Simulation summary

We ran r²SCAN+rVV10 on amorphous Si54K30B8Na8 oxide (remark: a learned potential made the glass) and found that its speed of sound (longitudinal) is 4.08 km/s and its S-wave velocity is 2.41 km/s.
As measured, Y2O3 (Ia-3) has a longitudinal speed of sound of 6.931 km/s (polycrystal, 99.7% dense, ultrasonic), a transverse speed of sound of 3.67 km/s (polycrystal, 99.99% dense, ultrasonic pulse-echo) and a Debye temperature of 465 K (cubic, single crystal). When cubic Y2O3 (space group Ia-3) is calculated with RPBE, the longitudinal sound speed c_l is 6.58 km/s, the transverse acoustic velocity is 3.54 km/s and the Debye temperature T_D is 472 K.
When amorphous Sr31B28Al23Si18 oxynitride with 42% N is calculated with r²SCAN+rVV10 (remark: a learned potential made the glass), the speed of sound (longitudinal) is 5.80 km/s and the S-wave velocity is 3.13 km/s.
Experimentally, ZrCoSb (F-43m) has a longitudinal speed of sound of 5.623 km/s, a transverse speed of sound of 3.144 km/s (half-Heusler, ceramic) and a Debye temperature of 392 K (polycrystal, from elastic constants, from speeds of sound). When half-Heusler ZrCoSb is calculated with r²SCAN+rVV10, the longitudinal sound speed c_l is 5.73 km/s, the transverse acoustic velocity is 3.29 km/s and the Debye temperature T_D is 410 K.